Computed values

DFT-PBEsol run on wurtzite SiGe (P63mc) (remark: without LO-TO splitting) finished: highest zone-center phonon = 405 cm⁻¹; vs expt.: Si0.5Ge0.5 (diamond-type random alloy, Fd-3m): highest zone-centre phonon 490 cm⁻¹ (film, 300 K, Raman scattering)
DFT-r2SCAN run on Ba2Cu3AgO4 (C2/m), at 4.5 GPa (remark: without LO-TO splitting) finished: highest zone-center phonon = 646 cm⁻¹